First-principles data

NiGa in R-3m | DFT (PBEsol) | unit-cell edge length a 4.061 Å | unit-cell parameter c 4.983 Å | ρ$_{calc}$ 8.989 g/cm^3 | mean nearest-neighbour distance 2.487 Å | average bond length from Ni to its 8 closest atoms 2.488 Å
KSbP$_{2}$S$_{6}$ in P2$_{1}$, monoclinic | r2SCAN+rVV10 | calculated energy gap 2.5 eV [experiment: band gap 2.9 eV (powder, 295 K, UV-vis diffuse reflectance)]
MnPd$_{3}$O$_{4}$ in Pm$\bar{3}$n, cubic | r2SCAN+U | ρ$_{calc}$ 7.80 g/cm^3 | energy relative to competing phases 101 meV/atom | N(E$_{F}$) 0.13 per eV per atom
NaAl(AsO$_{4}$)F in C2/c, monoclinic | r2SCAN meta-GGA | highest zone-centre vibrational wavenumber excluding the longitudinal-optical (LO) shift 919 cm⁻¹ | position of the strongest Raman peak between 700 and 1400 cm⁻¹ 908 cm⁻¹ | Raman scattering efficiency of the strongest peak in the 700–1400 cm⁻¹ range 81.0 10⁻⁹ per cm and steradian | Raman efficiency summed over all non-longitudinal modes between 700 and 1400 cm⁻¹ 126.4 10⁻⁹ per cm and steradian | area of the dominant Raman band in the 700–1400 cm⁻¹ window normalised to the whole-spectrum area 36 %